Computed values

* AsO₂S₄Sb₃ (space group P1): DD-r2SCANH with spin-orbit coupling computed band gap 1.50 eV
* Cl₂Si₃Y₃ (space group C2/m): r2SCAN+rVV10 computed band gap 0.00 eV
* α-aluminum fluoride, (0001) in-plane biaxial strain of +1.5%: PBE0@PBE computed band gap 10.91 eV; vs observed: unstrained AlF3 (R-3c): band gap 11.0 eV (approximate value)
* Al (space group Fm-3m), -1% biaxial strain in the (110) plane: RPBE computed band gap 0.00 eV; vs observed: unstrained Al (Fm-3m): band gap 0 eV (a metal, no gap)
* Ag (silver), 6 GPa: DFT (PBEsol) computed band gap 0.00 eV; vs observed: Ag (Fm-3m) at ambient pressure: band gap 0 eV (a metal, no gap)
* rhombohedral aluminum carbide (space group R-3m), 8 GPa: LDA (VWN) computed band gap 1.31 eV; vs observed: Al4C3 (R-3m) at ambient pressure: band gap 2.3 eV (single crystal, optical absorption)
* GeS₂Sn (space group Pmc2₁), 2D sheet, N = 2 layers: rev-vdW-DF2 computed band gap 1.05 eV
* AgP₂S₆Sb (space group P2₁): r2SCAN meta-GGA computed band gap 1.92 eV
* ThNBr (thorium nitride bromide) (space group P4/nmm): HSE06 hybrid DFT computed band gap 3.62 eV
* AsIn₂P (space group P2₁3): HSE06 hybrid DFT computed band gap 0.00 eV
* BiRh₃Sn₂Zr₃ (space group Imm2): r2SCAN meta-GGA computed band gap 0.00 eV
* AlGaInP₃ (space group P3m1): HSE06@PBE computed band gap 1.95 eV
* NaCl-type lithium iodide, 1 GPa: GW (G0W0 from PBE) computed band gap 5.97 eV; vs observed: LiI (rock salt, Fm-3m) at ambient pressure: band gap 6.1 eV (mostly low-temperature values)
* rock salt sodium fluoride, 4.5 GPa: DFT-LDA computed band gap 6.41 eV; vs observed: NaF (Fm-3m) at ambient pressure: band gap 11.9 eV
* AcClS (space group R-3m): r2SCAN meta-GGA computed band gap 3.73 eV
* Pb2WO5 (space group P4mm): r2SCAN+rVV10 computed band gap 3.13 eV; vs observed: Pb2WO5 (C2/m): band gap 3.9 eV (powder, UV/Vis reflectance absorption edge)
* CaCs₃F₅ (space group Immm): r2SCAN meta-GGA computed band gap 6.43 eV
* Li₂S₄SnZn (space group Pc): HSE06 hybrid DFT computed band gap 3.38 eV; vs observed: band gap 2.87 eV (powder, diffuse reflectance)
* Nb₂Ti (space group P-3m1), lattice fixed to that of TiW₂: DFT (PBE) computed band gap 0.00 eV
* Cs2TlBiBr6 (space group Fm-3m): HSE06 hybrid DFT computed band gap 1.91 eV
* AsMn₂RbS (space group Cmmm): HSE06 hybrid DFT computed band gap 2.03 eV
* BiMg₂ (space group Amm2), (0 1 0) facet, slab thickness = 5.3 Å: DFT (PBEsol) computed band gap 0.00 eV
* AlSb (aluminum antimonide), (001) in-plane biaxial strain of +1.5%: PBE+D3 computed band gap 1.03 eV; vs observed: unstrained AlSb (sphalerite, F-43m): band gap 1.6 eV (298 K)
* Li2ZrBr4Cl2 (space group Cc): r2SCAN meta-GGA computed band gap 3.31 eV